Computed values

GdOF in I4/m, gap: HSE06, wavelength: 589, thickness: 500 by r²SCAN with independent particles and HSE06's gap → polarization-dependent absorption edge shift 0.03 eV, optical absorption coefficient α at 589 nm 0.00 per μm, independent-particle electronic dielectric constant 2.60, Abbe number Vd 47.5
Cu3NaTe2 in R-3m by r²SCAN+D3 → theoretical lowest direct bandgap 0.72 eV
NdTmS3 in Cmcm by r2SCAN meta-GGA (remark: 4f moments left out) → magnetic moment 0.00 μB/atom
NiTaTe5 in Cmcm by r²SCAN+rVV10 → maximum plasma frequency over all directions 4.13 eV, plasma frequency averaged over directions in the layer plane 3.52 eV
argutite (GeO2), at a pressure of 4 GPa by PET-OMAD-S (machine-learned potential) (remark: without LO-TO splitting) → highest-frequency Γ mode without LO–TO splitting 830 cm⁻¹ [experiment: GeO2 (rutile-type, P42/mnm) at ambient pressure: highest zone-centre phonon 873 cm⁻¹ (300 K, micro-Raman spectroscopy)]
SnCdO2 in P4mm, at a pressure of 3 GPa by CHGNet 0.3.0+D3(BJ) (machine-learned potential) (remark: doubtful: it relaxed to a cell whose proportions differ from the given one's by over 8%) → lowest Γ-point phonon frequency excluding acoustic modes (imaginary reported as negative) 96.27 cm⁻¹
Cd2LaGe2 in P-3m1 by DFT (PBEsol) → electrical resistivity at 300 K 19.4 micro-ohm cm
AgPO3 in R3 by DFT (PBE) → density 2.60 g/cm^3, E_compound − E_competing phases 22 meV atom⁻¹, atomisation energy per atom 4.58 eV atom⁻¹
MoLuI2Cl4 in Pmma by r²SCAN+U → density 3.94 g/cm^3, E_compound − E_competing phases 53 meV atom⁻¹
Mg2LiO2 in R-3m by r²SCAN+rVV10 → density 2.55 g/cm^3, E_compound − E_competing phases 130 meV atom⁻¹, atomisation energy per atom 4.49 eV atom⁻¹, total density of states (TDOS) at EF 0.07 per eV per atom
Zr2SSe2Te in Pm, two-dimensional crystal, number of layers: 2 by PBE+D3(BJ) → energy of cleavage 0.45 J/m2
CrF3 in R-3c by r²SCAN+U → magnetic moment 0.00 μB/atom
BaP2N4 in Imm2 by r2SCAN meta-GGA → density 4.57 g/cm^3, E_compound − E_competing phases 38 meV atom⁻¹, atomisation energy per atom 5.00 eV atom⁻¹
NaBO2 in Pnma by r2SCAN meta-GGA → mean atomic volume 11.3 A^3/atom [experiment: NaBO2 (R-3c): volume 11.08 Å³/atom (diffraction)]
Au3Eu in Cmcm by r2SCAN meta-GGA → magnetic moment 0.00 μB/atom
kotulskite (PdTe) in P63/mmc, at a pressure of 1 GPa by DFT (PBE) → lowest Γ-point phonon frequency excluding acoustic modes (imaginary reported as negative) 74.30 cm⁻¹
OsNaO3 in R-3c by r2SCAN meta-GGA → magnetic moment 0.00 μB/atom
Pt3RbB2 in P6/mmm by r2SCAN meta-GGA → density 12.70 g/cm^3, atomisation energy per atom 5.24 eV atom⁻¹, total density of states (TDOS) at EF 0.21 per eV per atom
NaAu2Al in P63/mmc by r2SCAN meta-GGA → density 9.63 g/cm^3, atomisation energy per atom 3.22 eV atom⁻¹, total density of states (TDOS) at EF 0.38 per eV per atom
YIrAl in Pnma by DFT (PBE) → mean atomic volume 19.3 A^3/atom
TaNbN2I2 in Pmm2 by r²SCAN+rVV10, from the optical spectrum → intraband plasma energy ħω_p 3.25 eV
VTiTe4 in P2/m, two-dimensional crystal, 1-layer by rVV10 → energy of cleavage 0.47 J/m2
10-micron layer of the 4H polytype of carbon with 2 × 10¹⁵ dopant atoms per cm³ by Band-to-band tunnelling model with HSE06 gap and PBE momentum matrix elements (remark: an upper limit) → base-10 logarithm of the tunnel current density at breakdown -20 A/cm²
Ni3CdO6 in R3 by r²SCAN+U → highest magnetic moment on any atom 1.60 μB, net magnetization 0.23 T, energy gain of the FM state over the most stable alternative spin configuration 9 meV per magnetic atom